rock-salt YbTe: theory against experiment

Lattice constant a: calculated: vdW-DF-cx 6.184 Å; GGA-PBE 6.291 Å; OFR2 6.176 Å; DFT-LDA 6.073 Å; GGA-PBEsol 6.159 Å; revPBE 6.383 Å; HSE06+D3 6.242 Å; rVV10 6.313 Å; PBE+D3 6.181 Å; HSE 6.4 Å; vdW-DF2 6.505 Å; RPBE 6.414 Å; r²SCAN 6.274 Å; PBE0 6.4 Å | experiment: 6.353 Å (NaCl type); 6.366 Å (diffraction); 6.359 Å
Band gap: calculated: PBE0 2.04 eV; revPBE+D3 0.00 eV; vdW-DF-cx 0.00 eV; HSE 0.95 eV; GGA-PBEsol 0.00 eV; r²SCAN with spin-orbit coupling, on the HSE06 structure 0.00 eV; r²SCAN 0.00 eV; rev-vdW-DF2 0.00 eV; BLYP 0.00 eV; OFR2 0.00 eV; BEEF-vdW 0.00 eV; HSE06+D3 0.99 eV; DFT-LDA 0.00 eV; HSEsol 1.11 eV | experiment: 2.0 eV
Bulk modulus: calculated: PET-OMat, Reuss's bound at 300 K, on a structure that the potential relaxed and DFT didn't 61.2 GPa; GGA-PBE 37.9 GPa; GGA-PBEsol 44.6 GPa; vdW-DF3-opt2 42.8 GPa; revTPSS 44 GPa; r²SCAN+D4 43.4 GPa; HSE 38.1 GPa; r²SCAN0 40.9 GPa; PBEsol, Reuss's bound at 300 K, on the crystal relaxed again in that 42.6 GPa; DFT-LDA 50 GPa; r²SCAN 42 GPa; r²SCAN+rVV10, Reuss's bound at 300 K 43.4 GPa; B3LYP 35.4 GPa; PBE0 38.5 GPa | experiment: 46 GPa
LO phonon: calculated: PBE0 140 cm⁻¹; HSE 139 cm⁻¹; r²SCAN0 144 cm⁻¹ | experiment: 145 cm⁻¹ (IR)
Volume: calculated: RPBE 32.67 Å³/atom; HSE 32.77 Å³/atom; GGA-PBE 31.27 Å³/atom; r²SCAN0 32.5 Å³/atom; MS2 29.5 Å³/atom; r²SCAN 30.89 Å³/atom; r²SCAN+D4 30.46 Å³/atom; rVV10 31.45 Å³/atom; GGA-PBEsol 29.2 Å³/atom; r²SCANh 31.78 Å³/atom; DFT-LDA 28 Å³/atom; revPBE 32.51 Å³/atom; r²SCAN-L 31.02 Å³/atom; PBE+SOC 30.74 Å³/atom | experiment: 32.25 Å³/atom (diffraction); 32.31 Å³/atom (diffraction)
TO phonon: calculated: r²SCAN 116 cm⁻¹; HSEsol 110 cm⁻¹; DFT-LDA 133 cm⁻¹; HSE 103 cm⁻¹; BEEF-vdW 98.2 cm⁻¹; rev-vdW-DF2 120 cm⁻¹; PBE0 103 cm⁻¹; GGA-PBE 111 cm⁻¹; r²SCAN+D4 120 cm⁻¹; vdW-DF2 92.9 cm⁻¹; r²SCAN+D3 123 cm⁻¹; PBE+D3 126 cm⁻¹; SCAN 118 cm⁻¹; GGA-PBEsol 125 cm⁻¹ | experiment: 98 cm⁻¹ (IR)